Calculated properties

formula  space group  case  method  result  measured
Au3VSSe3  R3m  in the Ag3VSSe3 lattice  DFT-PBEsol  lowest zone-centre optic mode frequency (negative when imaginary) 33.78 1/cm  -
PbSnSe2  P4/mmm  (001) plane strained biaxially by +1.6%, remaining dimensions unchanged  BEEF-vdW  lowest zone-centre optic mode frequency (negative when imaginary) -75.34 1/cm  -
AlCdPt2In2  P-4m2  -  PET-OMAD-S (machine-learned potential)  lowest zone-centre optic mode frequency (negative when imaginary) 67.55 1/cm  -
Na2RaSiS4  I-42m  -  DFT-PBEsol  lowest zone-centre optic mode frequency (negative when imaginary) 73.88 1/cm; direction-averaged optical dielectric constant 4.365; mean long-wavelength refractive index 2.089; n_e − n_o 0.054  -
Zn2SeTe  I-42d  -  DFT (LDA)  lowest zone-centre optic mode frequency (negative when imaginary) 62.52 1/cm  -
Sr2PbSnO6  P21/c  -  DFT-r2SCAN  lowest zone-centre optic mode frequency (negative when imaginary) 83.18 1/cm  -
KAgTe  P-6m2  -  DFT-PBEsol  lowest zone-centre optic mode frequency (negative when imaginary) 59.54 1/cm; mean phonon thermal conductivity κ_ph at a temperature of 300 K 1.556 W/(m K); phonon thermal conductivity κ_ph in the plane normal to c at 300 K 1.994 W/(m K); lattice thermal conductivity in the c direction at 300 K 0.682 W/(m K); κ_l,avg (300 K, no isotope scattering) 1.565 W/(m K)  -
PbBrI  P21/m  -1% biaxial strain in the (100) plane  r2SCAN+rVV10  lowest zone-centre optic mode frequency (negative when imaginary) 19.75 1/cm  -
TiTa2NbC4  P4/mmm  -  DFT-PBEsol  lowest zone-centre optic mode frequency (negative when imaginary) 116.1 1/cm  -
Rh2AlSi2  P-3m1  -  DFT-PBEsol  lowest zone-centre optic mode frequency (negative when imaginary) 161.7 1/cm  -
BaSiF6 (barium hexafluorosilicate)  Fm-3m  +1.5% equibiaxial strain in (001)  DFT-PBEsol  lowest zone-centre optic mode frequency (negative when imaginary) 26.07 1/cm; direction-averaged optical dielectric constant 1.808; mean long-wavelength refractive index 1.345; n_e − n_o 0.003  -
ZnIn2S2Se2  P1  at 8 GPa  DFT-HSE06  lowest zone-centre optic mode frequency (negative when imaginary) 72.30 1/cm  -
TaPt8  I4/mmm  [100] axis strained uniaxially by -0.8%  DFT-PBEsol  lowest zone-centre optic mode frequency (negative when imaginary) 94.69 1/cm  -
YLu3Zr2P6  Amm2  -  DFT-PBEsol  lowest zone-centre optic mode frequency (negative when imaginary) 80.58 1/cm  -
Cd7ZnS8  P3m1  -  DFT-r2SCAN  lowest zone-centre optic mode frequency (negative when imaginary) 20.65 1/cm; mean phonon thermal conductivity κ_ph at a temperature of 300 K 7.702 W/(m K); phonon thermal conductivity κ_ph in the plane normal to c at 300 K 8.228 W/(m K); lattice thermal conductivity in the c direction at 300 K 6.651 W/(m K); κ_l,avg (300 K, no isotope scattering) 7.984 W/(m K)  -
Pt2Cu5Ni  I4/mmm  +1% equibiaxial strain in (100)  DFT-r2SCAN  lowest zone-centre optic mode frequency (negative when imaginary) 61.55 1/cm  -
α-silicon nitride  -  sheared by +2.25% between the [0001] and [11-20] axes  DFT-r2SCAN  lowest zone-centre optic mode frequency (negative when imaginary) 202.7 1/cm; direction-averaged optical dielectric constant 4.018; mean long-wavelength refractive index 2.005  unstrained Si3N4 (P63/m): electronic permittivity = 4; unstrained Si3N4 (α, P31c): refractive index = 2.1 (single crystal)
Cd2Zn2Se3Te  R3m  -  DFT-PBEsol  lowest zone-centre optic mode frequency (negative when imaginary) 28.95 1/cm  -
α-germanium selenide  -  uniaxial [010] strain of +1%, laterally clamped  DFT (LDA)  lowest zone-centre optic mode frequency (negative when imaginary) 30.45 1/cm  -
ThOsH6  R-3m  under 6 GPa  DFT-r2SCAN  lowest zone-centre optic mode frequency (negative when imaginary) 79.06 1/cm; direction-averaged optical dielectric constant 8.421; mean long-wavelength refractive index 2.902; n_e − n_o 0.057  -
BaSrY2Se6  Cm  -  DFT-r2SCAN  lowest zone-centre optic mode frequency (negative when imaginary) 51.36 1/cm; direction-averaged optical dielectric constant 5.760; mean long-wavelength refractive index 2.400  -
LiCuAl2S4  I-4  -  DFT-r2SCAN  lowest zone-centre optic mode frequency (negative when imaginary) 99.23 1/cm; direction-averaged optical dielectric constant 4.971; mean long-wavelength refractive index 2.229; n_e − n_o -0.026  -
Hf3Ga3Al2  Pmmm  -  DFT-PBEsol  lowest zone-centre optic mode frequency (negative when imaginary) 88.66 1/cm  -
tetragonal strontium hafnate  -  (001) plane strained biaxially by +3%, remaining dimensions unchanged  DFT-r2SCAN  lowest zone-centre optic mode frequency (negative when imaginary) -93.77 1/cm; direction-averaged optical dielectric constant 4.062; mean long-wavelength refractive index 2.015; n_e − n_o 0.024  -
Ta3Mo5  Cmmm  -  PET-MAD-S 1.6 (machine-learned potential)  lowest zone-centre optic mode frequency (negative when imaginary) 116.1 1/cm  -
Mg2ZnI6  C2/m  -  PET-OMat-S+D3(BJ) (machine-learned potential)  lowest zone-centre optic mode frequency (negative when imaginary) 44.15 1/cm  -
Cu2SnS3 (dicopper tin trisulfide)  Cc  [001] axis strained uniaxially by +1%  MACE-MPA-0+D3(BJ) (machine-learned potential)  lowest zone-centre optic mode frequency (negative when imaginary) 54.66 1/cm  -
CsPbO6I  P312  under 10 GPa  DFT-PBEsol  lowest zone-centre optic mode frequency (negative when imaginary) 46.04 1/cm; direction-averaged optical dielectric constant 3.861; mean long-wavelength refractive index 1.965  -
KGaH2  Cmcm  -  DFT-PBEsol  lowest zone-centre optic mode frequency (negative when imaginary) 85.01 1/cm  -
Al2ZrN2  R-3m  on the lattice of Sc2ZrN2  rVV10  lowest zone-centre optic mode frequency (negative when imaginary) 92.83 1/cm  -
CuCd2InSe4  Cm  -1% equibiaxial strain in (010)  DFT-r2SCAN  lowest zone-centre optic mode frequency (negative when imaginary) 35.82 1/cm  -
MoP (molybdenum phosphide)  P-6m2  sheared by +4.5% between the [0001] and [11-20] axes  DFT-r2SCAN  lowest zone-centre optic mode frequency (negative when imaginary) 362.7 1/cm; EPC constant λ 0.288; electron mean free path at 300 K 10.24 nm  -